First-principles data

rock-salt titanium monocarbide, +2% uniaxial strain along [111] by DFT-HSE06 (remark: without LO-TO splitting) → highest Γ-point phonon frequency 525 cm-1
brannerite-type ZnV2O6 in C2/m by EV93 → calculated bandgap energy 2.3 eV [lab value: band gap = 2.09 eV (powder, diffuse reflectance)]
ScNi2As2 in P4/nmm by DFT-r2SCAN → L* 78, CIELAB red-green coordinate a* 3, b* 8, C*_ab 8
Rb3YU2Te6 in C2/m by DFT-HSE06 → minimum electron effective mass m*_e,min over all directions 0.37 mₑ, largest eigenvalue of the electron effective-mass tensor 0.70 mₑ, DOS effective mass m_d* of the conduction band 0.77 mₑ, N_c at 300 K 1.7e+19 per cm³, valence-band hole effective mass 5.1 mₑ, m_h* in the lightest direction 3.4 mₑ
Ca3La2Ru2 intermetallic in No. 12 by DFT-r2SCAN (remark: metallic, and in good metals electrons carry most of the heat) → B/G ratio 1.90, longitudinal speed of sound 3.32 km s⁻¹, shear wave velocity 1.85 km s⁻¹, Debye-averaged speed of sound 2.06 km s⁻¹, Debye temperature 197 K, minimum phonon thermal conductivity 0.40 W m-1 K-1
Pb4MnSb6S14 in No. 14, 121Sb Mössbauer spectrum by DFT-r2SCAN → average isomer shift relative to InSb -5.36 mm/s
Cs2HgGeS4 in C2 by LAK (remark: doubtful: it includes the strain energy of another functional's geometry) → formation energy from the elements -0.9 eV/atom
ScTiCuZn in F-43m by DFT-r2SCAN → Sc magnetic moment 0.17 μ_B, Ti magnetic moment 0.85 μ_B, Cu magnetic moment 0.07 μ_B
Ti2S3 (titanium sesquisulfide) in No. 163, neutral Ti-site vacancy (VTi) (site 2 of 3), 40-atom cell by DFT-r2SCAN → DOS within ~0.4 eV of E_F 0.536 states/eV per atom
MgZn2S2Se in No. 44, (100) surface, 9.7 Å film by DFT-HSE06 → calculated direct band gap 3.373 eV
Zr(HPO4)2 (zirconium monohydrogen phosphate) in No. 110 by DFT-r2SCAN → vibrational free energy at 50 K 125 meV atom⁻¹, vibrational free energy at 100 K 124 meV atom⁻¹, vibrational free energy at 200 K 115 meV atom⁻¹, vibrational free energy at 298 K 101 meV atom⁻¹, vibrational free energy at 600 K 30 meV atom⁻¹, vibrational free energy at 1000 K -114 meV atom⁻¹
ZrPt intermetallic in No. 63 by revPBE → atomic volume 20 Å³ per atom [lab value: ZrPt (Pm-3m): volume = 18.13 Å³/atom (diffraction)]
MnTi2Se6 in P-31m by r2SCAN+rVV10 → shear modulus G 20 GPa, E 50 GPa
CdAl4Sb4S in No. 160, C atom occupying a Sb lattice site (CSb), site 3a at 0 0 0.74, in the growth that favours it most by r2SCAN+rVV10 with HSE06 band edges → formation energy (charge 0, Fermi level at VBM) 2.69 eV, formation energy (charge -1, Fermi level at VBM) 2.74 eV
W2SeS3 in No. 187 by r2SCAN and r2SCAN+rVV10 (remark: signs depend on the cell's orientation) → electronic part of the linear electro-optic coefficient r22 -0.09 pm/V
spinel mercury thioindate by DFT-r2SCAN → B/G ratio 3.16, longitudinal speed of sound 4.26 km s⁻¹, shear wave velocity 2.01 km s⁻¹, Debye-averaged speed of sound 2.26 km s⁻¹, Debye temperature 236 K, minimum phonon thermal conductivity 0.56 W m-1 K-1